First-principles data

crystal, symmetry, system, method, result, observed
C17H15NO4S, P-1, -, r2SCAN+rVV10, magnitude of the S quadrupole coupling constant 14.6 MHz; highest nuclear quadrupole resonance frequency of sulfur 7.36 MHz, -
wurtz-stannite Ag2CdSiS4, -, "S antisite on the Cd site (SCd), at the chemical potential limit most favorable to the defect", r2SCAN with HSE06 band edges, formation energy E_f of the defect with charge 0 for a Fermi level at the top of the valence band 1.42 eV; formation energy E_f of the defect with charge -1 for a Fermi level at the top of the valence band 2.48 eV; formation energy E_f of the defect with charge -2 for a Fermi level at the top of the valence band 3.83 eV, -
ordered In0.4Al0.6N, C2/m, -, LDA, calculated energy band gap 1.8 eV, -
Ge0.244Sn0.756, Fd-3m, randomly mixed alloy, r²SCAN, volume per atom 32 A^3/atom, -
Co5Pt7, Cm, "(311) surface, ending in Co5Pt7 over Co5Pt7", r²SCAN, vacuum work function 5.2 eV, -
beta-LaSc3(BO3)4, R32, "(11-23) surface, ending in O over 2 O, O and La, from the bulk band edges", r²SCAN, surface electron affinity χ 1.9 eV, -
Sr2MnTiO6, Fm-3m, 300 K, r2SCAN+U, Λ_median of heat-carrying phonons 6.2 nm; median group speed of heat-conducting phonon modes 4.2 km s⁻¹; τ_median of heat-conducting phonons 2.0 ps, -
SrPd8Cu4, I4/mmm, -, r²SCAN, Sr 4d PDOS at E_F (states/eV/Sr atom) 0.18; Pd 4d PDOS at E_F (states/eV/Pd atom) 0.66; Cu 3d PDOS at E_F (states/eV/Cu atom) 0.16, -
Ba2Pd4Sn3Sb, P-4m2, -, r²SCAN, unscreened free-electron (Drude) plasma energy 3.81 eV; minimum Drude plasma frequency over polarization directions 2.32 eV; lowest plasmon frequency 11.38 eV; −ε_1/ε_2 at 633 nm 0.79; fraction of incident sunlight absorbed by an opaque specimen 39 %; luminous transmittance of a 10 nm thick film 45 %, -
Y2Ni2Ir5, R-3m, -, r²SCAN, Y 4d PDOS at E_F (states/eV/Y atom) 0.27; Ni 3d PDOS at E_F (states/eV/Ni atom) 0.86; Ir 5d PDOS at E_F (states/eV/Ir atom) 1.00, -
ZnNi2TeO6, Pnnm, -, r2SCAN+U, E_form -1.3 eV per atom, -
Si2N2O, Cmc21, +0.8% biaxial strain in the (100) plane, PET-MAD-S 1.6 (machine-learned potential), volume per atom 12 A^3/atom, unstrained Si2N2O (Cmc21): volume 11.81 Å³/atom (diffraction)